First-principles data

| Crystal | Space group | Case | Method | Remark | Result | measured |
|---|---|---|---|---|---|---|
| InGaSb$_2$ | P4/mmm | under uniaxial strain of +3% in the [110] direction | DFT (r2SCAN) | doubtful: the k-mesh, or the interpolation on it, may be too coarse | unit-cell edge length c 5.929 Å; mean distance to the closest neighbouring atom 2.939 Å; shortest Sb nearest-neighbour distance 2.939 Å; mean ε$_{trans}$ -0.583 % | - |
| CaZn$_3$F$_8$(010) | Cm | top layer CaZn$_3$F$_8$, then CaZn$_3$F$_8$, from the bulk band edges | DFT (r2SCAN) | - | surface IP 7.56 eV | - |
| InPO$_4$·H$_2$O | P$\bar{1}$ | - | DFT (r2SCAN) | - | calculated direct band gap 4.47 eV | - |
| C$_{48}$H$_{26}$S$_2$ | C2 | - | DFT (r2SCAN) | - | r2SCAN band gap without spin-orbit coupling 2.15 eV | - |
| Ta$_5$Mn$_4$Rh | P4/mmm | - | DFT (r2SCAN) | - | real part of the dielectric function at 633 nm 14; ε$_2$ at 633 nm 31 | - |
| Sr$_3$SbAs$_2$ | P$\bar{6}$2m | - | hybrid DFT (HSE06) | - | calculated bandgap energy 0.37 eV | - |
| NaGeNbO$_5$ | P2$_1$/c | - | DFT (r2SCAN) | - | phonon free energy F$_{ph}$(50 K) 69 meV per atom; phonon free energy F$_{ph}$(100 K) 68 meV per atom; phonon free energy F$_{ph}$(200 K) 58 meV per atom; phonon free energy F$_{ph}$(298 K) 41 meV per atom; phonon free energy F$_{ph}$(600 K) -46 meV per atom; phonon free energy F$_{ph}$(1000 K) -216 meV per atom | - |
| Li$_4$Ta$_3$NbO$_{12}$ | R3 | hole transport | HSE06 with spin–orbit coupling | - | Seebeck coefficient at 600 K and a carrier concentration of 1e+18 cm⁻³ 829 μV K⁻¹; Seebeck coefficient at 600 K and a carrier concentration of 1e+19 cm⁻³ 631 μV K⁻¹; Seebeck coefficient at 600 K and a carrier concentration of 1e+20 cm⁻³ 433 μV K⁻¹; Seebeck coefficient at 600 K and a carrier concentration of 1e+21 cm⁻³ 244 μV K⁻¹ | - |
| Cr on O-terminated diamond(111) | - | - | r2SCAN with HSE06 band edges | this method failed its lab check | barrier height Φ$_{Bn}$ 1.58 eV; barrier height Φ$_{Bp}$ 3.71 eV | - |
| (C$_8$H$_{14}$N$_2$)Br$_2$ | P$\bar{1}$ | - | r2SCAN+rVV10 | - | phonon free energy F$_{ph}$(50 K) 231 meV per atom; phonon free energy F$_{ph}$(100 K) 230 meV per atom; phonon free energy F$_{ph}$(200 K) 223 meV per atom; phonon free energy F$_{ph}$(298 K) 214 meV per atom; phonon free energy F$_{ph}$(600 K) 167 meV per atom; phonon free energy F$_{ph}$(1000 K) 71 meV per atom | - |
| face-centered cubic Au(111) deposited on P-Ti$_3$AlC(111) | - | - | r2SCAN+rVV10 | - | work of interfacial separation 4.22 J/m2; shortest interatomic distance across the interface 2.69 Å; ΔΦ (Au relative to Ti$_3$AlC) 0.683 eV | - |
| C$_3$H$_3$LiMnO$_6$ | P2$_1$3 | - | r2SCAN+U+rVV10 and HSE06 | - | piezoelectric stress coefficient e$_{33}$ maximized over crystal orientation 0.15 C/m²; largest longitudinal piezoelectric charge coefficient 7.6 pC/N; largest shear piezoelectric strain coefficient 13.2 pC/N; magnitude of the hydrostatic piezoelectric strain constant 0.0 pC/N; maximum longitudinal piezoelectric voltage coefficient g$_{33}$* 175 mV m/N; largest squared electromechanical coupling coefficient for thickness vibration 1.7 % | - |
| RbLiZn$_2$O$_3$ | P4$_2$/mnm | absolute temperature 300 K | DFT (r2SCAN) | - | median v$_g$ of heat-carrying phonons along the κ$_{max}$ direction 1.6 km s⁻¹; median lifetime of phonons carrying heat along the best-conducting direction 6.8 ps | - |
| BaTm2NiO5 | Immm | (110) surface | r2SCAN+U | may be polar | surface energy γ 1.97 J/m2 | - |
| IrB$_3$(11$\bar{2}$0) | P$\bar{6}$m2 | t$_{film}$ = 8.7 Å | r2SCAN+D3(BJ)+SOC | - | density of electronic states g(E) within roughly 0.2 eV on either side of the Fermi level 0.376 states/eV per atom | - |
| Co$_3$PdMn$_2$ | Amm2 | - | PET-OMat-S (machine-learned potential) | without LO-TO splitting | ω$_{max}$(Γ) 277 cm-1 | - |
| PuBr$_5$Cl | Cm | - | r2SCAN+rVV10 | - | magnitude of the Pu spin magnetic moment with spin-orbit coupling 3.77 μ_B | - |
| LiNi$_7$Mo$_8$O$_{32}$ | Pm | - | DFT (r2SCAN) | - | D$_{calc}$ 4.86 g cm⁻³; energy relative to the most stable decomposition products 11 meV per atom; cohesive energy per atom 5.40 eV per atom | - |
| CdHgSb4S8 | C2/m | - | r2SCAN+rVV10 | - | formation enthalpy -0.42 eV per atom | - |
| Ba3Zr2TiO9 | P-3m1 | (01-11) surface, ending in Ba3O3 over Zr2TiO6 and, on the other side, ending in Zr2TiO6 over Ba3O3 | DFT (r2SCAN) | - | averaged surface energy E$_{surf}$ 1.15 J/m2; energy of occupied surface states above the valence band maximum 0.95 eV; average isotropic surface stress (positive = tensile) 2.0 N/m | - |
| K$_3$U$_4$O$_{12}$ | R$\bar{3}$m | - | r2SCAN+U | - | volume per atom 16.4 A^3/atom | - |
| InGa6As3Sb4 | R3m | -1% biaxial strain in the (0001) plane | SevenNet-l3i5+D3(BJ) (machine-learned potential) | - | volume per atom 26.3 A^3/atom | - |
| beta-vanadyl phosphate | - | absolute temperature 600 K | DFT (r2SCAN) | - | 50% quantile of the κ$_L$-weighted phonon frequency distribution for a 100 nm grain size 91 cm-1; 90% quantile of the κ$_L$-weighted phonon frequency distribution for a 100 nm grain size 445 cm-1 | - |
| wurtzite mercury telluride | - | - | Stillinger-Weber (force field) | - | Hill shear modulus 14.44 GPa; Hill-averaged Young's modulus 38.89 GPa; elastic constant C$_{11}$ 62.67 GPa; elastic constant C$_{12}$ 33.64 GPa; elastic constant C$_{13}$ 30.61 GPa; elastic constant C$_{33}$ 65.70 GPa | HgTe (F-43m): shear modulus 14.7 GPa, Young's modulus 39.4 GPa (290 K, Hill average from single-crystal stiffnesses) |
| CaSn$_2$O$_3$ | Pnma | - | r2SCAN+rVV10 | - | phonon thermal conductivity κ$_{ph}$ in the direction where it is highest, from the Boltzmann equation with r2SCAN at room temperature 10.18 W/(m·K) | - |
| Y$_4$BSe$_3$ | Cmmm | - | DFT (r2SCAN) | - | formation enthalpy -1.70 eV per atom | - |
| Fe$_2$NbGe | Fm$\bar{3}$m | - | DFT (r2SCAN) | - | absorption cross section per particle volume (C$_{abs}$/V) for a small sphere immersed in water, 400 to 700 nm 8.2 μm²/μm³; absorption cross section per particle volume (C$_{abs}$/V) for a small sphere immersed in water, 700 to 1350 nm 3.8 μm²/μm³ | - |
| KPbCo$_2$Cl$_8$ | R$\bar{3}$ | - | DFT (r2SCAN) | - | mean combined spin moment of each Co atom and the polarization it induces 3.49 μ_B | - |
| ZnP | P$\bar{1}$ | - | DFT (r2SCAN) | - | phonon free energy F$_{ph}$(50 K) 38 meV per atom; phonon free energy F$_{ph}$(100 K) 35 meV per atom; phonon free energy F$_{ph}$(200 K) 17 meV per atom; phonon free energy F$_{ph}$(298 K) -10 meV per atom; phonon free energy F$_{ph}$(600 K) -136 meV per atom; phonon free energy F$_{ph}$(1000 K) -361 meV per atom | - |
| Cu$_3$SnTe$_4$ | I$\bar{4}$2m | - | hybrid DFT (HSE06) | - | calculated bandgap energy 0.00 eV | - |
| RhPt$_2$Ag | P4/mmm | - | hybrid DFT (HSE06) | - | calculated bandgap energy 0.00 eV | - |
| CuMnGaO$_4$ | Imma | - | r2SCAN+rVV10 | - | calculated direct band gap 0.29 eV | - |